Within GGA-PBEsol, B2 GaNi is found to have a C44 of 95.65 GPa and an isotropic Poisson ratio (VRH) of 0.374.

LaScSe3 (Cmcm, no. 63) was studied in rev-vdW-DF2, where its calculated density equals 5.62 g/cm^3.

V2TeSeI2 (Imm2) was studied in r2SCAN+rVV10, where its net spin moment equals 0.67 μB per atom.

BrINbSe2 (Cm, no. 8) was studied in r2SCAN+rVV10, where its calculated density equals 5.40 g/cm^3, its E_hull (compound itself excluded from the hull) equals 10 meV/atom and its E_coh per atom equals 3.80 eV per atom.

F4MgMn (I4_1md, no. 109) was studied in r²SCAN, where its net spin moment equals 0.00 μB per atom.

Within r2SCAN+rVV10, CsRaSb (Pnma, no. 62) is found to have an enthalpy of formation of -0.94 eV per atom.

WTaAl2 (P4/mmm) (on the lattice of TiTaAl2) was studied in LDA (remark: without LO-TO splitting), where its highest optical phonon frequency at Γ equals 328 cm^-1.

NaCl-type cesium fluoride was studied in LAK, where its effective mass of electrons equals 0.41 m_0.

zinc-blende cadmium sulphide (F-43m, no. 216) was studied in GGA-PBE, where its mh* (harmonic average over directions) equals 0.288 m_0. When CdS (P63mc) is measured, the hole mass is 0.8 m_e (300 K).

Within GGA-PBEsol, C2SiTa (P3m1, no. 156) is found to have a lowest zone-center optical phonon frequency (negative if imaginary) of 140.2 cm^-1, a phonon-limited basal-plane resistivity at 300 K of 70.84 uOhm cm, an e-ph resistivity at 300 K (I ∥ c) of 60.22 uOhm cm, an electron-phonon coupling constant λ of 0.927 and an average distance an electron travels between collisions at 300 K of 2.380 nm.

Within HSE, lithium hafnium chloride (Li2HfCl6) (C2/m, no. 12) is found to have a calculated direct gap Eg^dir of 5.43 eV.

MoSiW (F-43m, no. 216) (using the WRuSi cell parameters) was studied in r²SCAN, where its lowest zone-center optical phonon frequency (negative if imaginary) equals 220.2 cm^-1.

Within GFN1-xTB (tight binding), zinc-blende boron arsenide (+1% (001) biaxial strain) is found to have an average volume per atom of 13.2 A^3/atom. In experiments on unstrained BAs (F-43m), the volume is 13.63 Å³/atom (diffraction).

CaF2 (Fm-3m) (-0.5% biaxial strain in the (001) plane) was studied in GGA-PBEsol, where its effective mass of electrons equals 0.55 m_0.

cubic AlF6K2Li (Fm-3m, no. 225) was studied in r²SCAN (remark: without LO-TO splitting), where its highest optical phonon frequency at Γ equals 572 cm^-1.

Within r²SCAN, bismuth(III) oxide (Bi2O3) (P-42_1c, no. 114) is found to have a net spin moment of 0.00 μB per atom.

gallium(III) arsenide (GaAs) was studied in HSE, where its net spin moment equals 0.00 μB per atom.

Within r²SCAN, tetragonal indium monotelluride (I4/mcm, no. 140) is found to have an average volume per atom of 33.3 A^3/atom. In experiments on InTe (Fm-3m), the volume is 29.22 Å³/atom (diffraction).

AsCoZr (R3m, no. 160) was studied in r²SCAN, where its calculated density equals 7.86 g/cm^3, its E_hull (compound itself excluded from the hull) equals 78 meV/atom and its E_coh per atom equals 5.24 eV per atom.

Within r²SCAN, MgO2Sn (P4/nmm, no. 129) is found to have a mh* (harmonic average over directions) of 1.007 m_0.

Within optB88-vdW, GaN4Y3 (P-4m2, no. 115) is found to have a calculated minimum vertical band gap of 1.675 eV.

Within r²SCAN, ThGeO4 (Cmcm) (remark: without LO-TO splitting) is found to have a highest optical phonon frequency at Γ of 810 cm^-1.

Br6Cs2TlY (Fm-3m, no. 225) was studied in HSE, where its calculated direct gap Eg^dir equals 4.40 eV.

an antifluorite dipotassium oxide(110) slab (4.5 Å thin film) was studied in r2SCAN+D3(BJ)-ATM, where its surface energy σ equals 0.41 J m⁻².

Al2Pt2Sr (I4/mmm, no. 139) was studied in r2SCAN, from the optical spectrum, where its plasma frequency of the conduction electrons equals 5.95 eV.

Within GGA-PBE, LaSb3V (Pbcm, no. 57) is found to have a maximum spin magnetic moment on a single atom of 1.270 Bohr magnetons.

MoPtSi (Pnma, no. 62) was studied in r2SCAN, from the optical spectrum, where its plasma frequency of the conduction electrons equals 2.79 eV.

Within r²SCAN, nickel monoiodide (NiI) (Fm-3m, no. 225) is found to have an enthalpy of formation of 0.18 eV per atom.

As2Ni3P7Si6 (Imm2, no. 44) was studied in r²SCAN, where its average volume per atom equals 17.7 A^3/atom.

Within HSE06@PBE, a sheet of As2Te3 (C2/m) (1 layer) is found to have a surface electron affinity χ of 3.94 eV.

Within PET-OMat-S (machine-learned potential), ordered CdSe0.5Te0.5 (P3m1, no. 156) (-0.8% (0001) biaxial strain) is found to have an average volume per atom of 32.8 A^3/atom.

Cs2AuSbCl6 (Fm-3m) was studied in r2SCAN+rVV10, where its effective mass of electrons equals 0.28 m_0.